[SCAN0] Hf2ZrS3Se3 [Cm]: calculated band gap = 2.16 eV
[GGA-PBEsol] orthorhombic Cu3HfS2Se2 [Cmm2, no. 35]: calculated band gap = 0.00 eV
[HSE] monoclinic CeK3Np2O9 [Cm, no. 8]: calculated band gap = 2.74 eV
[r²SCAN+D4] orthorhombic NbTe5 [Cmcm, no. 63]: calculated band gap = 0.00 eV
[r²SCAN] AgPbF4 [I4/mcm]: calculated band gap = 0.86 eV
[HSE] monoclinic KSc5Se8 [C2/m, no. 12]: calculated band gap = 1.87 eV
[r²SCAN] Ga4SbBi3 [R3m], +2.25% shear strain between [1-100] and [0001]: calculated band gap = 0.00 eV
[HSE] rhombohedral Be2Cl8RbSc [R-3, no. 148]: calculated band gap = 4.41 eV
[HSE] orthorhombic O12Ti4Y3 [Pnma, no. 62]: calculated band gap = 1.56 eV
[r²SCAN+rVV10] rhombohedral HfO3Pb [R-3, no. 148]: calculated band gap = 3.28 eV; vs experiment: HfO3Pb (perovskite, Pbam): band gap 3.4 eV (optical measurement)
[HSE] tetragonal Au6BiGa [P4/mmm, no. 123]: calculated band gap = 0.00 eV
[revTPSS] tetragonal ADA (AsH6NO4): calculated band gap = 4.64 eV